Sr4MgO5 (#139) was studied in MACE-MPA-0 (machine-learned potential), where its cell volume per atom equals 16 Å^3/atom.

Within DFT (r2SCAN), olivine-type Er2ZnS4 is found to have a cell volume per atom of 23 Å^3/atom.

Pd2AuMg (#131) (+1% uniaxial strain parallel to [110]) was studied in DFT (PBEsol), where its cell volume per atom equals 16 Å^3/atom.

Within DFT (r2SCAN), TaAlB (#63) is found to have a cell volume per atom of 12 Å^3/atom.

Within r2SCAN+rVV10, Hg2Cd2ZnSe5 (#119) is found to have a cell volume per atom of 27 Å^3/atom.

Ga2TaTe5 (#38) was studied in r2SCAN+rVV10, where its cell volume per atom equals 27 Å^3/atom.

TiTaAl6 (#123) was studied in DFT (r2SCAN), where its cell volume per atom equals 16 Å^3/atom.

Hg2Cd3S4Se (R3m) (+3% biaxial strain in the (0001) plane) was studied in PET-OMat-S (machine-learned potential), where its cell volume per atom equals 28 Å^3/atom.

NiTeSe2 (P1) was studied in DFT (r2SCAN), where its cell volume per atom equals 23 Å^3/atom.

Experimentally, BaEr2CuO5 (Pnma) has a volume of 13.53 Å³/atom (diffraction). Within r2SCAN+rVV10, green phase BaEr2CuO5 is found to have a cell volume per atom of 13 Å^3/atom.

BaYMn4P4 (#123) was studied in DFT (r2SCAN), where its cell volume per atom equals 18 Å^3/atom.

V3Mo2Cr4 (#164) (P = 10 GPa) was studied in DFT (r2SCAN), where its cell volume per atom equals 12 Å^3/atom.

Rb3PrTb2Se6 (#12) was studied in r2SCAN+rVV10, where its cell volume per atom equals 31 Å^3/atom.

Within rev-vdW-DF2, Zr2As3Se7 (#11) (spin polarization neglected) is found to have a cell volume per atom of 25 Å^3/atom.

Al3GaC2O2 (#42) (+0.8% uniaxial strain parallel to [010]) was studied in DFT-LDA, where its cell volume per atom equals 11 Å^3/atom.

Hf7Ta2C4N5 (#225) was studied in DFT (r2SCAN), where its cell volume per atom equals 12 Å^3/atom.